K2Sc2Se3S (R3m) by r2SCAN+rVV10 → calculated energy band gap 1.63 eV
orthorhombic SnSr4Te5 (No. 44) by DFT-r2SCAN → calculated energy band gap 1.14 eV
hexagonal IrReB2 (No. 187) by DFT-r2SCAN → calculated energy band gap 0.00 eV
hexagonal ZnY2O3S (No. 186) by DFT-HSE06 → calculated energy band gap 4.68 eV
rock-salt NbC (No. 225), uniaxial [110] strain of +1.2% by DFT-PBE → calculated energy band gap 0.00 eV [experimental value: unstrained NbC (Fm-3m): band gap 0 eV (a metal, no gap)]
InSbSeTe2, freestanding sheet by WC → calculated energy band gap 0.52 eV
orthorhombic LiClO4 (No. 62) by DFT-HSE06 → calculated energy band gap 8.42 eV
hexagonal PbI2 (No. 189) by DD-r2SCANH with spin-orbit coupling → calculated energy band gap 1.66 eV [experimental value: PbI2 (P-3m1): band gap 2.32 eV (298 K, direct)]
monoclinic LaSiP3 (No. 4) by DFT-HSE06 → calculated energy band gap 1.13 eV
cubic K2CsP (No. 225) by PBE0@PBE → calculated energy band gap 2.52 eV
YRhGa2 (Cmcm) by r2SCAN+rVV10 → calculated energy band gap 0.00 eV
triclinic PbCsBr3 (No. 2) by DFT-HSE06 → calculated energy band gap 3.96 eV
orthorhombic HfGeSi (No. 22) by PW91 → calculated energy band gap 0.00 eV
tetragonal TaYBa2O6 (No. 123) by HSE06@PBE → calculated energy band gap 4.34 eV [experimental value: TaYBa2O6 (Fm-3m): band gap 4.6 eV (powder, diffuse reflectance)]
cubic ZnLiSi (No. 216) by DFT-PBEsol → calculated energy band gap 0.00 eV
monoclinic BaPtC4N4 (No. 12) by r2SCAN+rVV10 → calculated energy band gap 3.96 eV
zinc-blende CdSe (No. 216), under biaxial strain of +2.4% in the (111) plane by PBEsol+D3(BJ) → calculated energy band gap 0.30 eV [experimental value: unstrained CdSe (sphalerite, F-43m): band gap 1.7 eV (300 K, direct)]
tetragonal LaOBr (No. 129) by DFT-HSE06 → calculated energy band gap 5.29 eV [experimental value: band gap 5.35 eV (powder, diffuse reflectance)]
antifluorite Li2Se, uniaxial [111] strain of +1% by HSE06@PBE → calculated energy band gap 3.77 eV
Sr2GaTaO6 (I4/m) by DFT-HSE06 → calculated energy band gap 5.69 eV
triclinic As2I4NH3 (No. 1) by DFT-HSE06 → calculated energy band gap 2.13 eV
monoclinic Li4BH4Cl3 (No. 9) by DFT-HSE06 → calculated energy band gap 7.65 eV
cubic PtLiSb (No. 216) by DFT-r2SCAN → calculated energy band gap 0.00 eV
cubic ZrCl (No. 215) by DFT-HSE06 → calculated energy band gap 0.00 eV